Simulation summary

When Cs2K2ZnSb2 (R-3m) is calculated with SevenNet-0 (machine-learned potential), the shear modulus (Hill average) is 4.57 GPa, the Young's modulus (Hill average) is 11.23 GPa, the elastic constant C11 is 12.29 GPa, the elastic constant C12 is 4.43 GPa, the elastic constant C13 is 3.06 GPa and the elastic constant C33 is 16.51 GPa. When Bi2SnTe4 (Cmcm) is calculated with r2SCAN+rVV10, the nearest neighbours (Sn–Te) is 2.97 Å and the nearest neighbours (Bi–Te) is 3.06 Å. When Sr2AlO3H (I4mm) (under an applied pressure of 3 GPa) is calculated with HSE, the calculated smallest direct gap is 6.019 eV. When SrCaY2S4 (P2/m) is calculated with r²SCAN, the plasma frequency is 4.45 eV, the rms Fermi velocity is 7.12 ×10⁵ m/s, the resistivity times mean free path is 18.3 ×10⁻¹⁶ Ω m², the lowest plasma frequency is 3.73 eV, the highest plasma frequency is 4.81 eV and the resistivity times mean free path along best axis is 16.0 ×10⁻¹⁶ Ω m². We ran rev-vdW-DF2 on NbZnI4 (C2/m) and found that its volume is 32 Å³/atom. When 3R-LaCuO2 (under biaxial strain of +1.2% in the (0001) plane) is calculated with GGA-PBEsol (remark: without LO-TO splitting), the highest zone-center phonon frequency is 648 cm-1. Experiment gives unstrained LaCuO2 (3-layer polytype, R-3m) a highest zone-centre phonon of 652 cm⁻¹ (powder, Raman). We ran r²SCAN on V2CoIr (P4/mmm) and found that its elastic constant (C11) is 294 GPa, its elastic constant (C12) is 189 GPa, its elastic constant (C13) is 224 GPa, its elastic constant (C33) is 361 GPa, its elastic constant (C44) is 135 GPa and its elastic constant (C66) is 114 GPa. When Ca2FeVO6 (P21/c) is calculated with r2SCAN+U, the elastic constant (C11) is 299 GPa, the elastic constant (C12) is 128 GPa, the elastic constant (C13) is 120 GPa, the elastic constant (C22) is 295 GPa, the elastic constant (C23) is 120 GPa and the elastic constant (C33) is 315 GPa. We ran r2SCAN+U on trivanadium heptoxide (I4/mmm) and found that its plasma frequency is 1.70 eV, its rms Fermi velocity is 4.37 ×10⁵ m/s, its resistivity times mean free path is 75.3 ×10⁻¹⁶ Ω m², its lowest plasma frequency is 0.14 eV, its highest plasma frequency is 2.93 eV and its resistivity times mean free path along best axis is 25.2 ×10⁻¹⁶ Ω m². When AcBrClF (R3m) is calculated with r2SCAN+rVV10, the mean phonon frequency (Ac) is 93 cm-1, the mean phonon frequency (Br) is 100 cm-1, the mean phonon frequency (Cl) is 163 cm-1 and the mean phonon frequency (F) is 267 cm-1. When Cd3ZnTe4 (I-42m) is calculated with Stillinger-Weber (force field), the elastic constant C44 is 23.95 GPa, the Poisson's ratio (Hill average) is 0.305, the longitudinal speed of sound in a polycrystal is 3.520 km/s, the transverse speed of sound in a polycrystal is 1.865 km/s and the elastic Debye temperature is 194.5 K. When the (110) NbPtSi surface (Pnma) (8.2 Å thick) is calculated with r²SCAN, the density of states within about 0.2 eV of the Fermi level is 0.631 states/eV per atom. We ran r²SCAN on HfPdIn2 (P4/mmm) and found that its elastic constant (C11) is 172 GPa, its elastic constant (C12) is 86.0 GPa, its elastic constant (C13) is 102 GPa, its elastic constant (C33) is 149 GPa, its elastic constant (C44) is 75.6 GPa and its elastic constant (C66) is 55.6 GPa. When CuTi3V2(PO4)6 (P1) is calculated with r2SCAN+U, the electron mass (at 10° from [11−1]) is 15 m_e. We ran PET-OMat-S (machine-learned potential) on stannite copper cobalt tin sulfide (remark: not the ground state; without LO-TO splitting) and found that its highest zone-center phonon frequency is 317 cm-1. We ran r²SCAN on Ga3B3As4Sb2 (P3m1) and found that its volume is 20 Å³/atom. We ran r²SCAN on La3Au8Al3 (C2/m) and found that its states at the Fermi level per eV per atom of its element (La 5d) is 0.86, its states at the Fermi level per eV per atom of its element (La 4f) is 0.094, its states at the Fermi level per eV per atom of its element (Au 5d) is 0.085 and its states at the Fermi level per eV per atom of its element (Al 3p) is 0.53. We ran r²SCAN on Mn3Fe (Pmmm) and found that its elastic constant (C11) is 170 GPa, its elastic constant (C12) is 75.0 GPa, its elastic constant (C13) is 40.8 GPa, its elastic constant (C22) is 94.5 GPa, its elastic constant (C23) is 72.4 GPa and its elastic constant (C33) is 129 GPa. When NaNdS2 (R-3m) (at 300 K) is calculated with r²SCAN, the frequency below which heat is carried (50%) is 66 cm-1 and the frequency below which heat is carried (90%) is 120 cm-1. When orthorhombic cobalt ditelluride (Pnnm) is calculated with r2SCAN+rVV10, the net magnetic moment is 0.3 μB/atom. When amorphous Hf–Zr–O (19.7 at.% Hf, 13.7 at.% Zr and 66.7 at.% O) is calculated with r2SCAN+rVV10 (remark: a learned potential made the glass; this method failed its lab check; its conductivities tend to be low), the Allen-Feldman thermal conductivity at 300 K is 0.896 W/(m K) and the thermal diffusivity at 300 K is 0.353 mm²/s. We ran the study of a defect (r2SCAN, against HSE06's band edges) on the point defect Sn_As in MgAs2 (I4122) and found that its defect's formation energy in mid-gap, under the growth that favours it is 1.65 eV. When BaCaSn (Pnma) (for T = 600 K) is calculated with r²SCAN, the frequency below which heat is carried (50%) is 34 cm-1 and the frequency below which heat is carried (90%) is 70 cm-1. We ran r²SCAN on the Sb 3d core level of In4SbAs3 (P-43m) (reference: antimony, in space group 166) and found that its binding energy from the Fermi level is 527.16 eV, its binding energy shift is -1.04 eV, its initial state part of the shift is -1.25 eV and its screening part of the shift is 0.20 eV. We ran r2SCAN+rVV10 on the R-3m antimony (0001)/P63/mmc Nb4AlC3 (0001) interface and found that its work of separation is 1.98 J/m², its shortest distance across is 2.74 Å and its contact potential is -0.45 eV. When La2Mg3Co2Al (Cm) is calculated with r²SCAN, the states at the Fermi level is 0.63 per eV per atom. We ran GW (G₀W₀@HSE06) on half-Heusler ErAuSn (F-43m) (remark: 4f levels left out) and found that its calculated least direct gap is 1.39 eV, its quasiparticle weight at valence top is 0.79 and its quasiparticle weight at conduction bottom is 0.79. When the Ga0.8125Al0.1875N/Ga0.8125In0.1875N heterojunction on a (0001) Ga0.8125Al0.1875N substrate is calculated with HSE06+SOC, the electron barrier from the first layer into the second is -0.767 eV and the calculated first layer's gap is 3.60 eV. We ran r²SCAN on Ta8Hg2Zn2C7 (P-3m1) and found that its volume is 13 Å³/atom. When ScGaAl2O6 (C2/c) (for T = 300 K) is calculated with r²SCAN, the frequency below which heat is carried in 100 nm grains (50%) is 106 cm-1 and the frequency below which heat is carried in 100 nm grains (90%) is 360 cm-1. We ran r²SCAN on arsenopyrite-type RuSbS and found that its distance to the next valence band is 0.00 eV. We ran r2SCAN+rVV10 on amorphous Mg–Si–B–Al–O–N (15 at.% Mg, 12.8 at.% Si, 11.5 at.% B, 3.4 at.% Al, 45.8 at.% O and 11.5 at.% N) (remark: a learned potential made the glass) and found that its harmonic heat capacity (100 K) is 0.274 J/(g K), its harmonic heat capacity (150 K) is 0.450 J/(g K), its harmonic heat capacity (200 K) is 0.600 J/(g K), its harmonic heat capacity (250 K) is 0.723 J/(g K), its harmonic heat capacity (300 K) is 0.824 J/(g K) and its harmonic heat capacity (400 K) is 0.975 J/(g K).